| Compound | Symmetry | System | observed | Theory | Remark | Result |
|---|---|---|---|---|---|---|
| RuRh2NiAl4 | Amm2, no. 38 | - | - | TM | - | density of states within about 0.4 eV of the Fermi energy 0.312 states/eV per atom |
| tetragonal ZnGeAs2 (110) on a cubic Ge (110) substrate | - | - | - | r²SCAN+rVV10 with dielectric-dependent hybrid r²SCAN band edges | not checked against measurements | hole barrier from ZnGeAs2 into Ge -0.46 eV; electron barrier from Ge into ZnGeAs2 -0.10 eV |
| YAuF6 | Pna2_1, no. 33 | - | - | r²SCAN+rVV10 | - | average volume per atom 14.8 A^3/atom |
| HfMn2Si2 | I4/mmm, no. 139 | - | - | DFT (r2SCAN) | - | C11 244 GPa; C12 162 GPa; C13 99.6 GPa; C33 271 GPa; C44 112 GPa; C66 144 GPa |
| Cu6MnWSe8 | P-4m2 | - | - | DFT (r2SCAN) | - | magnitude of the spin contribution to the manganese magnetic moment in the presence of SOC 3.48 μB; net spin moment with SOC 3.01 μB per formula unit |
| amorphous Si66Mg20Ge14 oxide | - | - | - | r²SCAN+rVV10 | a learned potential made the glass; the cells have voids; this method failed its lab check; its conductivities tend to be low | thermal conductivity (Allen-Feldman, 600 K) 1.01 W/(m K) |
| glassy 43.8SiO2·37.9TiO2·18.3Nb2O5 | - | - | - | r²SCAN+rVV10 | a learned potential made the glass | mass density 3.43 g/cc |
| Pd5AgP | P4/mmm, no. 123 | - | - | DFT (r2SCAN) | - | bulk modulus K 165 GPa |
| hexagonal MnAs (10-10) with a hexagonal Mg (0001) overlayer | - | - | - | r²SCAN+rVV10 | - | work of interfacial separation 1.34 J m-2; shortest interfacial contact distance 2.56 Å; work function of Mg minus that of MnAs -1.06 eV |
| SrCaCoF7 | Pnma, no. 62 | at 300 K | - | r²SCAN+U | - | median heat-carrier MFP 1.7 nm; median heat-carrier speed 1.8 km s⁻¹; median τ of heat-carrying phonons 0.88 ps |
| Ba2(CO3)F2 | Pbcn | - | - | DFT (r2SCAN) | - | electron effective mass m* 1.20 m_0 |
| BaAsSe3 | P2_1/c, no. 14 | - | - | r²SCAN+rVV10 | - | As–Se nearest-neighbor distance 2.30 Å; Ba–Se nearest-neighbor distance 3.34 Å |
| Mg2Ag6Al | P4_2/mnm, no. 136 | - | - | DFT (r2SCAN) | metallic, and in good metals electrons carry most of the heat | Pugh ratio (K/G) 2.97; longitudinal sound velocity 4.12 km s⁻¹; shear sound velocity 1.99 km s⁻¹; average sound velocity 2.23 km s⁻¹; Θ_D 258 K; theoretical minimum κ_L 0.68 W/(m K) |
| MgAu2O4 | I4_1/amd, no. 141 | - | - | r²SCAN+U | - | elastic shear modulus 28 GPa; elastic modulus 75 GPa |
| Co2FeAl | Fm-3m, no. 225 | elements: metals | - | DFT (r2SCAN) | - | energy cost of the most favourable interchange of two atoms of different species 0.34 eV |
| Ca6PN2I3 | C2/m, no. 12 | - | - | r²SCAN+rVV10 | - | mean Bader effective charge Q_B of Ca 1.44 e; mean Bader effective charge Q_B of P -2.02 e; mean Bader effective charge Q_B of N -2.05 e; mean Bader effective charge Q_B of I -0.83 e |
| Al3AsSe3 | Cm, no. 8 | - | - | r²SCAN and r²SCAN+rVV10 | - | RI for light linearly polarised in the direction θ = 25° (from z), φ = 0° (from x) 2.448; RI for light linearly polarised in the direction θ = 65° (from z), φ = 180° (from x) 2.466; index of refraction for b-polarized light 2.475 |
| CaCuO2 | Cmcm, no. 63 | - | - | r²SCAN+U | - | elastic shear modulus 52 GPa; elastic modulus 135 GPa |
| ordered Ga0.5Al0.5N | P4/mmm, no. 123 | -1.5% uniaxial strain along [100] | Ga0.5Al0.5N (alloy, P63mc): electronic permittivity 4.4 (film, in the basal plane, infrared ellipsometry) | DFT (PBEsol) | - | wavenumber of the lowest-lying optical phonon at the Brillouin zone centre (negative if imaginary) 228.5 cm⁻¹; average high-frequency dielectric constant 6.431; average κ_L at 300 K 27.09 W/(m K); lattice thermal conductivity perpendicular to the c axis at 300 K 29.08 W/(m K); c-axis κ_lat at 300 K 23.09 W/(m K); average lattice thermal conductivity of the isotopically pure crystal at 300 K 27.26 W/(m K) |
| RbNiRuBr6 | P312 | - | - | r²SCAN+U+rVV10 | - | magnetization M 0.00 μB per atom |
| NaAu3ZrSe4 | P-43m, no. 215 | - | - | r²SCAN+rVV10 | - | energy spacing of the two uppermost valence bands 0.00 eV |
| Rb2Li4BiSb | Pmm2 | - | - | r²SCAN+rVV10 shifted to the HSE06 gap | - | n(0) 2.56; optical dielectric constant 6.58; RI at 589 nm 3.14; double refraction at long wavelengths 0.040; birefringence at a wavelength of 589 nm 0.376; E_onset (direct absorption, α = 1/μm) 1.64 eV |
| RbBiCl3F | Cm | - | - | DFT (PBEsol) | - | elastic Debye temperature θ_D 168.9 K |
| CrCoPt2 | P4/mmm, no. 123 | - | - | DFT (r2SCAN) | - | ω_p 4.62 eV; √⟨v_F²⟩ 4.42 ×10⁵ m/s; product of resistivity and mean free path 11.5 ×10⁻¹⁶ Ω m²; plasma frequency along the direction where it is lowest 4.21 eV; maximum Drude plasma frequency 4.81 eV; best-axis ρλ 10.7 ×10⁻¹⁶ Ω m² |